Computed values

monoclinic GeSb$_3$Te$_6$ (P2$_1$/m, #11)
functional: HSE06
theoretical E$_g$ (with SOC): 0.00 eV

tetragonal Co$_2$MnSn (P4/mmm, #123)
functional: r2SCAN
theoretical E$_g$ (with SOC): 0.00 eV

tetragonal Ta$_2$TeSe$_8$ (I422, #97)
functional: r2SCAN+rVV10
theoretical E$_g$ (with SOC): 0.00 eV

monoclinic K$_2$CuTe$_2$ (C2/m, #12)
functional: HSE06
theoretical E$_g$ (with SOC): 0.00 eV

CaZr$_{0.25}$Sn$_{0.75}$O$_3$ (Pnma, #62), random-alloy phase
functional: HSE06
theoretical E$_g$ (with SOC): 4.75 eV
theoretical minimum vertical gap between the valence and conduction bands: 4.89 eV

orthorhombic Th$_2$CoC (Cmcm, #63)
functional: r2SCAN
theoretical E$_g$ (with SOC): 0.00 eV

BaHg4F12 (Im-3m)
functional: HSE06
theoretical E$_g$ (with SOC): 0.00 eV

monoclinic Hf$_3$CoBi (P2$_1$/m, #11)
functional: r2SCAN
theoretical E$_g$ (with SOC): 0.00 eV

YIrGe2 (Immm)
functional: r2SCAN
theoretical E$_g$ (with SOC): 0.00 eV

Cs2BiTe3 (Cmcm)
functional: r2SCAN+rVV10
theoretical E$_g$ (with SOC): 0.00 eV

Zr2Te3 (R-3)
functional: HSE06
theoretical E$_g$ (with SOC): 0.00 eV

AgGaSSe (I-42d, #122), random-alloy phase
functional: HSE06
theoretical E$_g$ (with SOC): 1.76 eV
theoretical band-gap bowing: 0.18 eV
measured: AgGaSSe (alloy, I-42d): band gap 2.33 eV (nanostructure, UV-vis absorption edge extrapolation)

tetragonal Hf$_2$NbMn (P4/mmm, #123)
functional: r2SCAN
theoretical E$_g$ (with SOC): 0.00 eV

tetragonal Ba$_3$Ge$_2$Te$_6$ (I4/mmm, #139)
functional: HSE06
theoretical E$_g$ (with SOC): 0.00 eV

monoclinic NiTeSe (Cm, #8)
functional: HSE06
theoretical E$_g$ (with SOC): 0.00 eV

orthorhombic AcMgPtZn$_2$ (Imm2, #44)
functional: r2SCAN
theoretical E$_g$ (with SOC): 0.00 eV

Rb2ThPuTe4 (P2/m)
functional: r2SCAN+rVV10
theoretical E$_g$ (with SOC): 0.00 eV

CuMnHfS4 (Imma)
functional: r2SCAN
theoretical E$_g$ (with SOC): 0.00 eV

cubic CrMnPtGa (F-43m, #216)
functional: r2SCAN
theoretical E$_g$ (with SOC): 0.00 eV

orthorhombic Ba$_2$Sb$_3$ (Immm, #71)
functional: r2SCAN+rVV10
theoretical E$_g$ (with SOC): 0.00 eV

AgAu5In2 (Pbam)
functional: r2SCAN
theoretical E$_g$ (with SOC): 0.00 eV

trigonal ordered Sr$_{0.5}$Ca$_{0.5}$CdPb (P3m1, #156)
functional: r2SCAN
theoretical E$_g$ (with SOC): 0.00 eV

BaCeI4 (C2/c)
functional: r2SCAN+U
theoretical E$_g$ (with SOC): 0.00 eV

orthorhombic BaIn$_3$Sn (Cmcm, #63)
functional: r2SCAN
theoretical E$_g$ (with SOC): 0.00 eV

rhombohedral Ca$_2$Pt$_6$GaB (R-3m, #166)
functional: r2SCAN
theoretical E$_g$ (with SOC): 0.00 eV

orthorhombic Cu$_3$AgAu$_4$ (Pmma, #51)
functional: r2SCAN
theoretical E$_g$ (with SOC): 0.00 eV

monoclinic Pa$_3$Cu$_2$Si$_4$ (C2/m, #12)
functional: r2SCAN
theoretical E$_g$ (with SOC): 0.00 eV

AgAl$_{0.5}$Ga$_{0.5}$O$_2$ (R-3m, #166), random-alloy phase
functional: HSE06
theoretical E$_g$ (with SOC): 2.42 eV
smallest vertical energy gap at the Brillouin-zone points calculated: 4.19 eV
theoretical band-gap bowing: -0.09 eV

cubic Os$_3$Be$_{17}$ (Im-3, #204)
functional: r2SCAN
theoretical E$_g$ (with SOC): 0.00 eV

tetragonal Sn$_2$AsSe (I4$_1$/amd, #141)
functional: HSE06
theoretical E$_g$ (with SOC): 0.00 eV

tetragonal MgPt$_2$Au (P4/mmm, #123)
functional: r2SCAN
theoretical E$_g$ (with SOC): 0.00 eV

tetragonal YPtCuAl$_2$ (I4mm, #107)
functional: r2SCAN
theoretical E$_g$ (with SOC): 0.00 eV